First-principles data

At the G₀W₀@HSE06 level, SrHI (space group P4/nmm) (start: HSE06) shows a minimum direct energy gap Eg from HSE06-based G₀W₀ of 5.89 eV and an Eg^dir − Eg (HSE06+G0W0) of 0.26 eV.
According to DFT-PBEsol, As1 B2 Sb1 (space group P-4m2) (at a pressure of 8 GPa) has a dilatation ΔV/V of -5.709 %.
Measurements on InAs0.50Sb0.50 (alloy, zinc blende, F-43m) find a band gap of 0.11 eV (film, 5 K, magneto-infrared transmission). At the WC level, the (11-20) surface of CuPt-ordered In2SbAs (space group R3m) (4.4 Å film) shows a calculated smallest valence-to-conduction band gap at the same k-point of 1.600 eV.
According to r2SCAN+rVV10, strontium bromide (SrBr2) (space group Pnma) (temperature: 300) has a lattice contribution to the thermal conductivity at 300 K, maximized over direction (Boltzmann equation, r2SCAN functional) of 0.76 W m⁻¹ K⁻¹, a minimum over directions of the lattice thermal conductivity κl at 300 K from r2SCAN Boltzmann transport of 0.68 W m⁻¹ K⁻¹, an anisotropy factor κ_lat(max)/κ_lat(min) at T = 300 K from the BTE with the r2SCAN meta-GGA of 1.11, a directionally averaged lattice thermal conductivity κl at 300 K for a monoisotopic composition (Peierls–Boltzmann equation, r2SCAN) of 0.71 W m⁻¹ K⁻¹, an average frequency-normalised phonon broadening at 300 K from r2SCAN including dispersion interactions of 6.7 % and a proportion of κ_lat due to interband phonon tunnelling at 300 K (r2SCAN with vdW interactions) of 35 %.